Calculated properties

formula	symmetry	system	measured	functional	V/N [Å^3/atom]
ScTi3In3	P63/m	-	-	r2SCAN meta-GGA	20.1
Mg2SSe	I-42d	-	-	TPSS	24.8
Y6Al2Sb	Immm	-	-	r2SCAN meta-GGA	28.2
Tb2Pd2Pb	P4/mbm	-	volume = 22.15 Å³/atom (diffraction)	r2SCAN meta-GGA	22.4
KCaLaH6	P-6, No. 174	-	-	r2SCAN meta-GGA	13.9
CaIrO3-type magnesium metagermanate	-	(001)-plane biaxial strain: -1%	unstrained MgGeO3 (C2/c): volume = 10.88 Å³/atom (293 K, diffraction)	r2SCAN meta-GGA	8.9
La4Sc4SeS	C2/m	-	-	SevenNet-l3i5 (machine-learned potential)	26.6
PrSbO4	P21/c, No. 14	-	-	r2SCAN meta-GGA	14.4